At the r2SCAN+U level, CoSeO4·H2O in C2/c shows a S_vib at 50 K of 10.8 J/(mol K), a S_vib at 100 K of 38.7 J/(mol K), a S_vib at 200 K of 98.1 J/(mol K), a S_vib at 298 K of 147.6 J/(mol K), a S_vib at 600 K of 261.0 J/(mol K) and a S_vib at 1000 K of 358.2 J/(mol K).
According to r2SCAN+rVV10, As2Se2S in C2/m has a S_vib at 50 K of 30.0 J/(mol K), a S_vib at 100 K of 74.5 J/(mol K), a S_vib at 200 K of 143.0 J/(mol K), a S_vib at 298 K of 188.5 J/(mol K), a S_vib at 600 K of 273.0 J/(mol K) and a S_vib at 1000 K of 336.5 J/(mol K).
According to r2SCAN+rVV10, Rb6H5Cl in C2/m has a S_vib at 50 K of 92 J/(mol K), a S_vib at 100 K of 192 J/(mol K), a S_vib at 200 K of 318 J/(mol K), a S_vib at 298 K of 408 J/(mol K), a S_vib at 600 K of 594 J/(mol K) and a S_vib at 1000 K of 742 J/(mol K).
At the r²SCAN level, L12 Ag3Mg shows a S_vib at 50 K of 23.2 J/(mol K), a S_vib at 100 K of 64.8 J/(mol K), a S_vib at 200 K of 123.6 J/(mol K), a S_vib at 298 K of 161.6 J/(mol K), a S_vib at 600 K of 230.0 J/(mol K) and a S_vib at 1000 K of 280.4 J/(mol K).
At the r²SCAN level, Pt3Ca2O8 in R-3m shows a S_vib at 50 K of 16 J/(mol K), a S_vib at 100 K of 53 J/(mol K), a S_vib at 200 K of 144 J/(mol K), a S_vib at 298 K of 229 J/(mol K), a S_vib at 600 K of 420 J/(mol K) and a S_vib at 1000 K of 577 J/(mol K).
At the r²SCAN level, MgSiAsP in Cc shows a S_vib at 50 K of 8.0 J/(mol K), a S_vib at 100 K of 28.0 J/(mol K), a S_vib at 200 K of 68.0 J/(mol K), a S_vib at 298 K of 100.0 J/(mol K), a S_vib at 600 K of 164.0 J/(mol K) and a S_vib at 1000 K of 213.6 J/(mol K).
According to r2SCAN+rVV10, CaAl2Si2-type BaMg2As2 in P-3m1 has a S_vib at 50 K of 17.5 J/(mol K), a S_vib at 100 K of 57.5 J/(mol K), a S_vib at 200 K of 123.5 J/(mol K), a S_vib at 298 K of 169.0 J/(mol K), a S_vib at 600 K of 253.5 J/(mol K) and a S_vib at 1000 K of 316.5 J/(mol K).
At the r2SCAN+U level, TbCoO3 in Pnma shows a S_vib at 50 K of 5.0 J/(mol K), a S_vib at 100 K of 19.5 J/(mol K), a S_vib at 200 K of 55.0 J/(mol K), a S_vib at 298 K of 88.5 J/(mol K), a S_vib at 600 K of 162.5 J/(mol K) and a S_vib at 1000 K of 223.0 J/(mol K).
According to r2SCAN+rVV10, BiIn2As in I-42d has a S_vib at 50 K of 37.6 J/(mol K), a S_vib at 100 K of 80.4 J/(mol K), a S_vib at 200 K of 140.0 J/(mol K), a S_vib at 298 K of 177.6 J/(mol K), a S_vib at 600 K of 246.0 J/(mol K) and a S_vib at 1000 K of 296.8 J/(mol K).
At the r²SCAN level, LaYO2CN2 in P3m1 shows a S_vib at 50 K of 9.1 J/(mol K), a S_vib at 100 K of 36.4 J/(mol K), a S_vib at 200 K of 94.5 J/(mol K), a S_vib at 298 K of 142.1 J/(mol K), a S_vib at 600 K of 242.9 J/(mol K) and a S_vib at 1000 K of 324.8 J/(mol K).
According to r²SCAN, TiCr3Cu2S8 in R-3m has a S_vib at 50 K of 22 J/(mol K), a S_vib at 100 K of 92 J/(mol K), a S_vib at 200 K of 245 J/(mol K), a S_vib at 298 K of 361 J/(mol K), a S_vib at 600 K of 591 J/(mol K) and a S_vib at 1000 K of 766 J/(mol K).
According to r²SCAN, C49 zirconium disilicide (ZrSi2) has a S_vib at 50 K of 2.1 J/(mol K), a S_vib at 100 K of 13.5 J/(mol K), a S_vib at 200 K of 43.8 J/(mol K), a S_vib at 298 K of 68.1 J/(mol K), a S_vib at 600 K of 116.7 J/(mol K) and a S_vib at 1000 K of 154.2 J/(mol K).
According to r2SCAN+rVV10, Ga2Mg2S5 in P-3m1 has a S_vib at 50 K of 17.1 J/(mol K), a S_vib at 100 K of 63.9 J/(mol K), a S_vib at 200 K of 162.0 J/(mol K), a S_vib at 298 K of 236.7 J/(mol K), a S_vib at 600 K of 383.4 J/(mol K) and a S_vib at 1000 K of 495.9 J/(mol K).
According to r2SCAN+rVV10, Ag2CdSnS4 in I-42m has a S_vib at 50 K of 68.0 J/(mol K), a S_vib at 100 K of 136.8 J/(mol K), a S_vib at 200 K of 239.2 J/(mol K), a S_vib at 298 K of 310.4 J/(mol K), a S_vib at 600 K of 444.8 J/(mol K) and a S_vib at 1000 K of 544.8 J/(mol K). Measurements on Ag2CdSnS4 (phase not stated) find a standard entropy of 294.4 J/(mol K) (298 K).
At the r²SCAN level, beta-magnesium sulphate (MgSO4) shows a S_vib at 50 K of 4.2 J/(mol K), a S_vib at 100 K of 20.4 J/(mol K), a S_vib at 200 K of 57.6 J/(mol K), a S_vib at 298 K of 91.2 J/(mol K), a S_vib at 600 K of 169.8 J/(mol K) and a S_vib at 1000 K of 238.2 J/(mol K). Measurements on it find a standard entropy of 91.62 J/(mol K) (298.15 K, critical compilation of calorimetric data).
At the r2SCAN+rVV10 level, Bi2TlCl7 in P-1 shows a S_vib at 50 K of 96 J/(mol K), a S_vib at 100 K of 202 J/(mol K), a S_vib at 200 K of 348 J/(mol K), a S_vib at 298 K of 442 J/(mol K), a S_vib at 600 K of 613 J/(mol K) and a S_vib at 1000 K of 739 J/(mol K).
At the r²SCAN level, YLu7O12 in I212121 shows a S_vib at 50 K of 32 J/(mol K), a S_vib at 100 K of 116 J/(mol K), a S_vib at 200 K of 290 J/(mol K), a S_vib at 298 K of 436 J/(mol K), a S_vib at 600 K of 746 J/(mol K) and a S_vib at 1000 K of 990 J/(mol K).
At the r2SCAN+rVV10 level, BaMgSe2 in Pnma shows a S_vib at 50 K of 21.6 J/(mol K), a S_vib at 100 K of 61.6 J/(mol K), a S_vib at 200 K of 118.8 J/(mol K), a S_vib at 298 K of 156.4 J/(mol K), a S_vib at 600 K of 224.4 J/(mol K) and a S_vib at 1000 K of 274.8 J/(mol K).
According to r²SCAN, orthorhombic perovskite GaYO3 has a S_vib at 50 K of 4.0 J/(mol K), a S_vib at 100 K of 19.5 J/(mol K), a S_vib at 200 K of 58.5 J/(mol K), a S_vib at 298 K of 93.5 J/(mol K), a S_vib at 600 K of 169.5 J/(mol K) and a S_vib at 1000 K of 230.5 J/(mol K).
At the r2SCAN+rVV10 level, SbPoCl in P63mc shows a S_vib at 50 K of 30.3 J/(mol K), a S_vib at 100 K of 67.5 J/(mol K), a S_vib at 200 K of 114.6 J/(mol K), a S_vib at 298 K of 143.7 J/(mol K), a S_vib at 600 K of 195.3 J/(mol K) and a S_vib at 1000 K of 233.4 J/(mol K).
According to r²SCAN, GdAl3(BO3)4 in R32 has a S_vib at 50 K of 10 J/(mol K), a S_vib at 100 K of 42 J/(mol K), a S_vib at 200 K of 138 J/(mol K), a S_vib at 298 K of 238 J/(mol K), a S_vib at 600 K of 488 J/(mol K) and a S_vib at 1000 K of 712 J/(mol K).
At the r2SCAN+U level, Pt2NiMgO6 in Cmmm shows a S_vib at 50 K of 8 J/(mol K), a S_vib at 100 K of 34 J/(mol K), a S_vib at 200 K of 98 J/(mol K), a S_vib at 298 K of 159 J/(mol K), a S_vib at 600 K of 303 J/(mol K) and a S_vib at 1000 K of 422 J/(mol K).
According to r²SCAN, 6H hexagonal perovskite Ta2SrBa3O9 has a S_vib at 50 K of 57 J/(mol K), a S_vib at 100 K of 147 J/(mol K), a S_vib at 200 K of 297 J/(mol K), a S_vib at 298 K of 411 J/(mol K), a S_vib at 600 K of 645 J/(mol K) and a S_vib at 1000 K of 830 J/(mol K).
According to r²SCAN, ScInAs2O8 in I-4m2 has a S_vib at 50 K of 11 J/(mol K), a S_vib at 100 K of 50 J/(mol K), a S_vib at 200 K of 142 J/(mol K), a S_vib at 298 K of 221 J/(mol K), a S_vib at 600 K of 394 J/(mol K) and a S_vib at 1000 K of 536 J/(mol K).